compound	symmetry	system	theory	result	observed
CsSc3O5	Pnma	-	DFT (r2SCAN)	mean atomic volume 14.4 Å3/atom	-
Nb4Pd	C2/m	-	DFT (r2SCAN)	4d-projected local density of states at the Fermi level per eV per niobium atom 0.85; 4d-projected local density of states at the Fermi level per eV per palladium atom 0.40	-
CoAg2Al2	I4mm	(110) surface, 14.6 Å film	DFT (r2SCAN)	surface formation energy 1.23 J/m²	-
PtSi	R-3m	-	DFT (r2SCAN)	ħω_p (intraband, unscreened) 7.74 eV; smallest principal Drude plasma energy ħω_p 7.10 eV; lowest-energy plasmon 18.84 eV; Q_LSP (−ε′/ε″) at 633 nm 0.53; fraction of incident sunlight absorbed by an opaque specimen 31 %; light transmittance τ_v of a 10 nm layer 31 %	PtSi (Pnma): plasma energy = 3.69 eV (film, IR ellipsometry)